We ran DFT-PBEsol on MgZn2-type Na2K (remark: doubtful) and found that its orientation-averaged linear thermal expansion coefficient αL(300 K) is 56.06 ×10⁻⁶ K⁻¹, its Grüneisen constant γ at 300 K is 1.132, its molar heat capacity at constant pressure and 300 K is 79.38 J/(mol K) and its entropy (298.15 K) is 155.94 J/(mol K).
We ran DFT-PBEsol on GaB3P4 in Cm and found that its orientation-averaged linear thermal expansion coefficient αL(300 K) is 3.145 ×10⁻⁶ K⁻¹, its Grüneisen constant γ at 300 K is 0.609, its molar heat capacity at constant pressure and 300 K is 137.92 J/(mol K) and its entropy (298.15 K) is 116.40 J/(mol K).
When RuAl intermetallic in R-3m is calculated with DFT-r2SCAN, the orientation-averaged linear thermal expansion coefficient αL(300 K) is 7.610 ×10⁻⁶ K⁻¹, the Grüneisen constant γ at 300 K is 1.802, the molar heat capacity at constant pressure and 300 K is 45.78 J/(mol K) and the entropy (298.15 K) is 50.84 J/(mol K).
We ran PET-OMAD-S (machine-learned potential) on PdAlSn intermetallic in F-43m and found that its orientation-averaged linear thermal expansion coefficient αL(300 K) is 13.30 ×10⁻⁶ K⁻¹, its Grüneisen constant γ at 300 K is 1.916, its molar heat capacity at constant pressure and 300 K is 72.30 J/(mol K) and its entropy (298.15 K) is 102.63 J/(mol K).
When the lanthanum yttrium indium nitride La2YInN in P4/mmm is calculated with DFT-PBEsol, the orientation-averaged linear thermal expansion coefficient αL(300 K) is 8.663 ×10⁻⁶ K⁻¹, the Grüneisen constant γ at 300 K is 1.259, the molar heat capacity at constant pressure and 300 K is 120.65 J/(mol K) and the entropy (298.15 K) is 193.15 J/(mol K).
When CuAu3In8 in Pm-3m is calculated with DFT-r2SCAN, the orientation-averaged linear thermal expansion coefficient αL(300 K) is 18.34 ×10⁻⁶ K⁻¹, the Grüneisen constant γ at 300 K is 2.213, the molar heat capacity at constant pressure and 300 K is 306.5 J/(mol K) and the entropy (298.15 K) is 546.6 J/(mol K).
Measurements on HfC (Fm-3m) find a linear thermal expansion coefficient of 6.59 10⁻⁶/K (298 to 885 K), a heat capacity of 37.4 J/(mol K) (B1) and a standard entropy of 9.85 cal/(mol K) (298 K). When rock-salt HfC in Fm-3m is calculated with DFT-PBEsol, the orientation-averaged linear thermal expansion coefficient αL(300 K) is 5.345 ×10⁻⁶ K⁻¹, the Grüneisen constant γ at 300 K is 1.603, the molar heat capacity at constant pressure and 300 K is 37.90 J/(mol K) and the entropy (298.15 K) is 38.84 J/(mol K).
When Mg2Ge (Fm-3m) is measured, the linear thermal expansion coefficient is 15 10⁻⁶/K (300 K), the Grüneisen parameter is 1.38 (high-temperature value, thermal expansion), the heat capacity is 69.62 J/(mol K) (300 K) and the standard entropy is 20.67 cal/(mol K) (298 K). We ran PET-OMAD-S (machine-learned potential) on antifluorite Mg2Ge in Fm-3m and found that its orientation-averaged linear thermal expansion coefficient αL(300 K) is 20.59 ×10⁻⁶ K⁻¹, its Grüneisen constant γ at 300 K is 1.677, its molar heat capacity at constant pressure and 300 K is 71.82 J/(mol K) and its entropy (298.15 K) is 91.71 J/(mol K).
When Y2SbAs in P4/mmm is calculated with DFT-PBEsol, the orientation-averaged linear thermal expansion coefficient αL(300 K) is 10.74 ×10⁻⁶ K⁻¹, the Grüneisen constant γ at 300 K is 1.548, the molar heat capacity at constant pressure and 300 K is 97.24 J/(mol K) and the entropy (298.15 K) is 147.32 J/(mol K).
When LuPO4 (I41/amd) is measured, the linear thermal expansion coefficient is 6.44 10⁻⁶/K (zircon, 298 to 1273 K, average over axes, high-temperature XRD), the linear thermal expansion coefficient is 6 10⁻⁶/K (in the basal plane, 298 to 1273 K, high-temperature powder XRD), the linear thermal expansion coefficient is 7.25 10⁻⁶/K (zircon, along c, 298 to 1273 K, high-temperature XRD), the heat capacity is 99.72 J/(mol K) (298.15 K, fit to adiabatic and drop calorimetry) and the standard entropy is 99.72 J/(mol K) (298.15 K, adiabatic calorimetry). We ran DFT-PBEsol on zircon-type LuPO4 in I41/amd and found that its orientation-averaged linear thermal expansion coefficient αL(300 K) is 4.543 ×10⁻⁶ K⁻¹, its linear thermal expansion coefficient perpendicular to the c axis at 300 K is 4.167 ×10⁻⁶ K⁻¹, its linear thermal expansion coefficient parallel to the c axis at 300 K is 5.295 ×10⁻⁶ K⁻¹, its Grüneisen constant γ at 300 K is 0.861, its molar heat capacity at constant pressure and 300 K is 100.98 J/(mol K) and its entropy (298.15 K) is 99.42 J/(mol K).
When CoAl2 intermetallic in Fm-3m is calculated with DFT-r2SCAN, the orientation-averaged linear thermal expansion coefficient αL(300 K) is 9.151 ×10⁻⁶ K⁻¹, the Grüneisen constant γ at 300 K is 1.367, the molar heat capacity at constant pressure and 300 K is 68.55 J/(mol K) and the entropy (298.15 K) is 74.73 J/(mol K).
We ran PET-OMAD-S (machine-learned potential) on B2 YRh in Pm-3m and found that its orientation-averaged linear thermal expansion coefficient αL(300 K) is 10.65 ×10⁻⁶ K⁻¹, its Grüneisen constant γ at 300 K is 1.699, its molar heat capacity at constant pressure and 300 K is 49.06 J/(mol K) and its entropy (298.15 K) is 78.80 J/(mol K).
When HgTl intermetallic in Pm-3m is calculated with DFT-PBEsol, the orientation-averaged linear thermal expansion coefficient αL(300 K) is 36.58 ×10⁻⁶ K⁻¹, the molar heat capacity at constant pressure and 300 K is 54.58 J/(mol K) and the entropy (298.15 K) is 135.02 J/(mol K).
When the magnesium cadmium arsenide MgCdAs4 in F222 is calculated with DFT-r2SCAN, the orientation-averaged linear thermal expansion coefficient αL(300 K) is 7.887 ×10⁻⁶ K⁻¹, the Grüneisen constant γ at 300 K is 0.649, the molar heat capacity at constant pressure and 300 K is 141.66 J/(mol K) and the entropy (298.15 K) is 214.68 J/(mol K).
Measurements on CuGaSe2 (I-42d) find a linear thermal expansion coefficient of 5.2 10⁻⁶/K (along c, 295 K). When chalcopyrite CuGaSe2 in I-42d is calculated with PET-OMAD-S (machine-learned potential), the orientation-averaged linear thermal expansion coefficient αL(300 K) is 8.086 ×10⁻⁶ K⁻¹, the Grüneisen constant γ at 300 K is 0.888, the molar heat capacity at constant pressure and 300 K is 95.20 J/(mol K) and the entropy (298.15 K) is 147.56 J/(mol K).
We ran DFT-r2SCAN on BaMg in Pm-3m and found that its orientation-averaged linear thermal expansion coefficient αL(300 K) is 18.61 ×10⁻⁶ K⁻¹, its Grüneisen constant γ at 300 K is 0.937, its molar heat capacity at constant pressure and 300 K is 50.96 J/(mol K) and its entropy (298.15 K) is 98.68 J/(mol K).